First-principles data

Al7CrO10(OH)4 [P1, no. 1], pH: 13 by a Pourbaix diagram (r²SCAN+U, with tabulated energies of ions and oxides) => Gibbs free energy relative to the stable Pourbaix phases at 0.6 V and pH 13 0.07 eV per atom, atomic fraction lost to dissolution or gas evolution at pH 13 and 0.6 V (excluding O and H) 88 %, volume ratio of oxygen-containing solid products to the parent phase at pH 13 and 0.6 V 0.1